First-principles data

When KFe2Br8 (C2/m) is calculated with r2SCAN+U+rVV10 shifted to the HSE06 gap, the refractive index at long wavelengths is 2.08, the electronic permittivity is 4.31, the refractive index at 589 nm is 2.12, the birefringence at long wavelengths is 0.573, the birefringence at 589 nm is 0.725 and the onset of direct absorption at 1 per μm is 1.50 eV.

In the lab, unstrained AlAs (F-43m) shows a thermal conductivity of 84 W/(m K) (bulk, approximate value), a thermal conductivity of 91 W/(m K) (300 K, handbook value) and a thermal conductivity of 0.91 W/(cm K). We ran r²SCAN on wurtzite aluminum arsenide (uniaxial strain ε = -2.4% along [0001]) and found that its lowest optical phonon at the zone centre (negative if imaginary) is 73.00 cm⁻¹, its mean lattice thermal conductivity at 300 K is 88.64 W/(m K), its lattice thermal conductivity across the c axis at 300 K is 89.28 W/(m K), its lattice thermal conductivity along the c axis at 300 K is 87.34 W/(m K) and its mean lattice thermal conductivity at 300 K with a single isotope of each element is 88.64 W/(m K).